Computed values

Crystal; Space group; System; Method; Remark; Result; measured
CdIn2; Fm-3m, No. 225; -; PET-OMat-S (machine-learned potential); -; ΔH_f 0.1 eV atom⁻¹; -
NaCl-type aluminum arsenide; -; -; r2SCAN; -; average volume per atom 18 A^3/atom; AlAs (F-43m): volume = 22.67 Å³/atom (diffraction)
antimony trisulfide; C2/m, No. 12; two-dimensional crystal, thickness of 3 layers; PBE+D3(BJ); -; cleavage energy E_cl 0.3 J m⁻²; -
Ba2MgWSe6; Fm-3m, No. 225; -; AM05; -; average volume per atom 26 A^3/atom; -
CaAu6Ge2; P4/mmm, No. 123; -; r2SCAN; -; "ρ_calc 13.15 g/cm³; formation energy ΔE_cp relative to the most competing phases 46 meV/atom; atomization energy per atom 3.63 eV atom⁻¹; D(E_F) 0.29 per eV per atom"; -
CsTlBi2S4; P2/m, No. 10; -; G0W0 with spin-orbit coupling; -; calculated VBM–CBM gap 1.2 eV; -
ordered In0.5Al0.5N; R3m, No. 160; -0.8% isotropic strain within the (0001) plane; PBEsol; -; "minimum optical phonon frequency ω_min at the Γ point (imaginary modes negative) 137.0 1/cm; mean phonon thermal conductivity κ_ph at a temperature of 300 K 86.41 W/mK; κ_L (⊥ c, 300 K) 96.74 W/mK; c-axis κ_lat at room temperature 65.75 W/mK; average κ_L at room temperature (isotopically pure) 87.29 W/mK"; -
HfPtSi; F-43m; -0.75% biaxial strain in the (111) plane; RPBE; -; average volume per atom 19 A^3/atom; unstrained HfPtSi (Pnma): volume = 15.91 Å³/atom (diffraction)
chromium borate; R-3c, No. 167; -; r2SCAN+U+rVV10; -; "m*_DOS,e 5.31 m_0; smallest splitting between the lowest and next conduction bands near the conduction band minimum 0.00 eV; electron effective mass in the lightest direction 1.96 m_0; largest principal value of the conduction-band effective mass tensor 2.53 m_0; vertical energy gap from the conduction band edge to the next band up 0.23 eV; hole DOS mass 4.97 m_0"; -
AlBP2; P-4m2; -2.25% biaxial strain in the (110) plane, other dimensions held; PBE0@PBE; -; calculated E_g (direct) 1.857 eV; -
RhRu; P3m1, No. 156; -; PBEsol; -; average volume per atom 13 A^3/atom; -
LiCu; P4/mmm, No. 123; -; PBEsol; doubtful: the cell and its end members may not have kept one structure; ΔE_mix vs. Fm-3m Li and Fm-3m Cu 28.74 meV/atom; -
Li2TcCl6; P-31m, No. 162; -; r2SCANh; -; "calculated minimum direct band gap 2.65 eV; ρ_calc 2.92 g/cm³"; -
ZrTi2AlH; P4/mmm, No. 123; -; r2SCAN; -; average volume per atom 15 A^3/atom; -
frankdicksonite (barium fluoride); -; -; PBEsol; -; electron effective mass m* 0.48 m_0; -
WSe3Br6; P-1, No. 2; -; r2SCAN+rVV10; -; "ρ_calc 4.96 g/cm³; formation energy ΔE_cp relative to the most competing phases 23 meV/atom; atomization energy per atom 2.90 eV atom⁻¹"; -
lithium hexafluorotantalate; R-3, No. 148; -; r2SCAN; -; calculated minimum direct band gap 7.16 eV; -
CuGeBO4; I-4, No. 82; -; r2SCAN; -; "ρ_calc 4.71 g/cm³; formation energy ΔE_cp relative to the most competing phases 121 meV/atom; atomization energy per atom 5.32 eV atom⁻¹"; -
Ba2CoReO6; Fm-3m; -; r2SCAN+U; -; net magnetic moment μ 0.2 μB/atom; -
thortveitite-type yttrium disilicate; -; temperature: 600; Boltzmann equation in PET-MAD, on a structure that the potential relaxed and DFT didn't; -; "average lattice thermal conductivity at 600 K from the Boltzmann transport equation with a machine-learned potential 4.47 W/mK; lattice contribution to the thermal conductivity at 600 K, maximum over all directions (Boltzmann transport, machine-learnt potential) 5.58 W/mK; lattice thermal conductivity along the least conductive direction at 600 K (BTE, machine-learned potential) 3.47 W/mK; ratio of maximum to minimum directional lattice thermal conductivity at 600 K from the Boltzmann transport equation with a machine learning interatomic potential 1.61; mean lattice contribution to the thermal conductivity at 600 K with all elements monoisotopic (Boltzmann equation, machine-learnt potential) 4.48 W/mK; mean relative phonon linewidth at 600 K (BTE, machine-learning potential) 3.7 %"; -
BaZnF4; I-42m; -; HSE06; -; "calculated minimum direct band gap 7.48 eV; ρ_calc 4.30 g/cm³; formation energy ΔE_cp relative to the most competing phases 73 meV/atom"; -
GaInAs2 subjected to a strain of +1%; -; -; VASP (HSE06, coarse mesh); -; "radiative recombination rate constant B 0.569 10⁻¹⁰ cm³/s; common logarithm of the Auger coefficient for the direct eeh process -28.51 cm⁶/s; lowest indirect valley (X or L) energy above the direct valley 0.632 eV"; -
Tl2GeTe3; P2_1/c, No. 14; -; r2SCAN+rVV10; -; average volume per atom 32 A^3/atom; -
MoAg; P4/nmm; -; PBE; -; ΔH_f 0.4 eV atom⁻¹; -